Within DFT-r2SCAN, tetragonal Ti5Mo4Fe (space group P4/mmm) is found to have a unit cell dimension a of 3.090 Å, a c lattice constant of 15.90 Å, a crystallographic density D_x of 7.430 g/cm3 and a mean nearest-neighbour (NN) spacing of 2.686 Å.
PtGaSi (space group F-43m) was studied in DFT-r2SCAN, where its unit cell dimension a equals 5.846 Å, its crystallographic density D_x equals 9.736 g/cm3 and its mean nearest-neighbour (NN) spacing equals 2.532 Å.
Within DFT-PBEsol, fluorite AmO2 is found to have a unit cell dimension a of 5.328 Å, a crystallographic density D_x of 12.08 g/cm3, a mean nearest-neighbour (NN) spacing of 2.307 Å, a minimum first-shell coordination distance d_min of O of 2.307 Å and a longest O–neighbour distance in the first coordination sphere of 2.307 Å. When AmO2 (Fm-3m) is measured, a = 5.374 Å (cubic) and the density is 11.68 g/cm³.
MAX-phase Ti2GeC was studied in RPBE, where its unit cell dimension a equals 3.109 Å and its c lattice constant equals 13.120 Å. When it is measured, a = 3.079 Å (powder).